[r2SCAN meta-GGA] CuCrSe2 [R3m]: volume = 19.1 Å^3/atom; vs lab value: volume 18.89 Å³/atom (diffraction)
[r2SCAN+rVV10] BaU₂O₇ (barium diuranate) [I4/mmm]: volume = 14.4 Å^3/atom
[r2SCAN meta-GGA] Sr2NbSbO6 [R3]: volume = 16.0 Å^3/atom
[r2SCAN meta-GGA] Pt₂Ir₂OsNi₃ [Pmm2]: volume = 13.2 Å^3/atom
[HSE06 hybrid DFT] Ra2AcNbO6 [P21]: volume = 17.5 Å^3/atom
[MEAM (force field)] rock-salt titanium nitride, at 1.5 GPa: volume = 9.5 Å^3/atom; vs lab value: TiN (Fm-3m) at ambient pressure: volume 9.51 Å³/atom (diffraction)
[r2SCAN meta-GGA] BiSnPdAu [P3m1]: volume = 22.8 Å^3/atom
[r2SCAN+rVV10] Hg2SnF4 [I4/m]: volume = 18.2 Å^3/atom
[r2SCAN meta-GGA] antiperovskite Mn3PdN [Pm-3m]: volume = 12.6 Å^3/atom; vs lab value: volume 12.60 Å³/atom (diffraction)
[MACE-MPA-0+D3(BJ) (machine-learned potential)] Zn4Sn4SbP7 [P1]: volume = 23.5 Å^3/atom
[DFT (PBEsol)] AlV₃C [Pm3̄m]: volume = 12.3 Å^3/atom
[DFT (PBEsol)] ZnMgCa [Pnma]: volume = 23.9 Å^3/atom